First-principles data

Ir4Sb4TeSe3 (R3) / r2SCAN meta-GGA / lowest optical phonon at the zone centre (negative if imaginary): 99.22 cm⁻¹
monoclinic RbIrF5 (C2/c) / r2SCAN meta-GGA / nearest neighbours (Ir–F): 1.92 Å / nearest neighbours (Rb–F): 2.85 Å
Cr2GeTeO8 (Cmmm) / r2SCAN+U (remark: without scattering by spins) / lattice thermal conductivity along a at 300 K by the Boltzmann equation in r2SCAN+U: 38.86 W/(m K) / lattice thermal conductivity along b at 300 K by the Boltzmann equation in r2SCAN+U: 27.90 W/(m K) / lattice thermal conductivity along c at 300 K by the Boltzmann equation in r2SCAN+U: 49.82 W/(m K) / lattice thermal conductivity in its best direction at 300 K by the Boltzmann equation in r2SCAN+U: 49.82 W/(m K) / mean lattice thermal conductivity with one isotope of each element at 300 K by the Boltzmann equation in r2SCAN+U: 40.17 W/(m K)
tetragonal TiCuGeSi (P4/nmm) / r2SCAN meta-GGA (remark: metallic, and in good metals electrons carry most of the heat) / electronic thermal conductivity by Wiedemann Franz at 300 K: 29 W/(m K) / bulk over shear modulus: 1.53 / longitudinal sound speed: 6.33 km/s / transverse sound speed: 3.74 km/s / mean sound speed: 4.14 km/s / Debye temperature: 508 K / minimum lattice thermal conductivity: 1.3 W/(m K)
monoclinic Tl2ZnI4 (P21) / r2SCAN+rVV10 / volume: 39 Å³ per atom [measured: volume = 38.66 Å³/atom (diffraction)]
trigonal Li2SrCaAs2 (P-3m1) / r2SCAN meta-GGA / computed smallest direct gap: 1.723 eV
monoclinic Ba2AsTe4 (P21/m) / r2SCAN+rVV10 / elastic constant (C44): 16.0 GPa / elastic constant (C55): 16.9 GPa / elastic constant (C66): 8.5 GPa / elastic constant (C25): 3.4 GPa / elastic constant (C35): 8.8 GPa
tetragonal BaCaZn (I4mm) / DFT-LDA / density of states within about 0.2 eV of the Fermi level: 0.965 states/eV per atom / mean Fermi velocity: 3.731 10⁵ m/s
tetragonal Sc4AuZn3 (P4/mmm) / r2SCAN meta-GGA / absorption of a small sphere in water (400 to 700 nm): 19 μm²/μm³ / absorption of a small sphere in water (700 to 1350 nm): 8.0 μm²/μm³
monoclinic Ba2Sn3O8 (C2/m) / r2SCAN meta-GGA / bulk modulus: 106 GPa
rhombohedral Y2TiAl3 (R-3m) / r2SCAN meta-GGA / mean Bader basin volume (Y): 17.6 Å³ / mean Bader basin volume (Ti): 16.1 Å³ / mean Bader basin volume (Al): 24.8 Å³
Rb2CdCr2O8·2H2O (P-1) / r2SCAN meta-GGA / elastic constant (C24): -1.1 GPa / elastic constant (C25): -0.7 GPa / elastic constant (C26): -1.6 GPa / elastic constant (C34): 2.6 GPa / elastic constant (C35): 0.3 GPa / elastic constant (C36): -9.7 GPa
orthorhombic AgC4N3 (Ima2) / r2SCAN+D3(BJ) (remark: without LO-TO splitting) / highest zone-center phonon frequency: 2304 cm⁻¹
orthorhombic Fr2KInAs2 (Ibam) / r2SCAN+rVV10 / volume: 37 Å³ per atom
monoclinic KNaCd3O4 (Cm) / r2SCAN meta-GGA / electron density of states mass: 0.25 m_e / effective density of conduction states at 300 K: 3.2e+18 per cm³ / distance to the next conduction band: 3.77 eV / hole mass: 2.4 m_e / hole density of states mass: 3.8 m_e / effective density of valence states at 300 K: 1.9e+20 per cm³
tetragonal FePd6Te (P4/mmm) / r2SCAN meta-GGA / unscreened plasma energy of free electrons: 3.41 eV / least unscreened plasma energy over polarisations: 3.08 eV / plasmonic quality −ε1/ε2 at 633 nm: 0.25 / sunlight absorbed by an opaque piece: 36 % / daylight through a 10 nm film: 17 % / width of hyperbolic range: 0.00 eV
rhombohedral HgGa4P4Se (R3m), p-type conduction / HSE06 + spin-orbit coupling / Seebeck coefficient at 900 K (doping 1e+18 per cm³): 592 μV/K / Seebeck coefficient at 900 K (doping 1e+19 per cm³): 396 μV/K / Seebeck coefficient at 900 K (doping 1e+20 per cm³): 213 μV/K / Seebeck coefficient at 900 K (doping 1e+21 per cm³): 87 μV/K
BaMn(PO4)ClF (P21/c) / r2SCAN+U / quadrupole coupling size (Cl): 11.1 MHz / highest NQR line (Cl): 5.59 MHz / field gradient Vzz (F): 3.19 ×10²¹ V/m² / field gradient's asymmetry (F): 0.28
Sb2XeF14 (P-1) / r2SCAN+rVV10 / nearest neighbours (Sb–F): 1.86 Å / nearest neighbours (Xe–F): 1.86 Å
monoclinic Fe2Pd6Ga (C2/m) / r2SCAN meta-GGA / plasma frequency: 4.80 eV / rms Fermi velocity: 5.21 ×10⁵ m/s / resistivity times mean free path: 13.4 ×10⁻¹⁶ Ω m² / lowest plasma frequency: 4.33 eV / highest plasma frequency: 5.44 eV / resistivity times mean free path along best axis: 10.4 ×10⁻¹⁶ Ω m²
Sc4Ni2RuGa (R-3m) / r2SCAN meta-GGA / wavelength (dip in reflectance): 640 nm / reflectance (dip in reflectance): 38 %
monoclinic Sr2Ru2Ge2C (C2/m) / r2SCAN meta-GGA / permittivity at 633 nm (ε1): 4.3 / permittivity at 633 nm (ε2): 14
Sr2MnS2F2 (P-4m2), neutral Mn-on-Sr antisite, 28-atom cell / HSE06 hybrid DFT / computed widest gap near the Fermi level: 3.331 eV / computed gap between filled and empty levels: 3.331 eV / net spin moment of the cell: 5 μB / largest spin moment on one atom: 4.480 μB
hexagonal Li26AgBi9 (P-62m) / r2SCAN+rVV10 / net magnetic moment: 0.0 μB per atom
rhombohedral BaCdPF (R-3m) / HSE06 hybrid DFT / computed least direct gap: 1.92 eV
Ni3Sn4 (R-3m) / r2SCAN meta-GGA / plasma energy: 6.2 eV / root mean square Fermi speed: 0.87 ×10⁶ m/s / coupling weighted logarithmic mean phonon energy: 14 meV / coupling weighted root mean square phonon energy: 16 meV / lambda times mean square phonon energy: 63 meV² / phonon energy below which half of lambda lies: 14 meV
Zr3Ir2PdIn2Al (Amm2) / r2SCAN meta-GGA / quadrupole coupling size (In): 171 MHz / highest NQR line (In): 28.2 MHz / field gradient Vzz (Al): 1.13 ×10²¹ V/m² / field gradient's asymmetry (Al): 0.04 / quadrupole coupling size (Al): 4.02 MHz / highest NQR line (Al): 1.21 MHz
hexagonal Mn3Ni (P63/mmc), (0001) surface, terminated by Mn3Ni over Mn3Ni / r2SCAN meta-GGA / moment within spheres of topmost atoms (Mn): 3.84 μB / moment within spheres of topmost atoms (Ni): 0.35 μB
La4Cu3Zn (P4/mmm), at 8 GPa / GGA-PBEsol / density of states within about 0.2 eV of the Fermi level: 1.069 states/eV per atom
Cu2O (Pn-3m), P migration by the interstitial mechanism, cuprite, charge +1 / HSE06 hybrid DFT (remark: At the highest saddle the closed shell isn't the lowest electronic state) / migration barrier (in all three dimensions): 1.25 eV
monoclinic Sc4NBr3Cl2 (C2/m) / HSE06 hybrid DFT / computed band gap: 0.0 eV
monoclinic Ag2HgGeTe2S2 (C2) / PBE0 / computed band gap: 1.7 eV